First-principles data

Pd2Cu2Zn3Sn (R-3m), compare: mixture
functional: LDA
calculated LDA band gap: 0.00 eV

L12 La3In, compare: elements
functional: LDA
calculated LDA band gap: 0.00 eV
measured: band gap = 0 eV (a metal, no gap)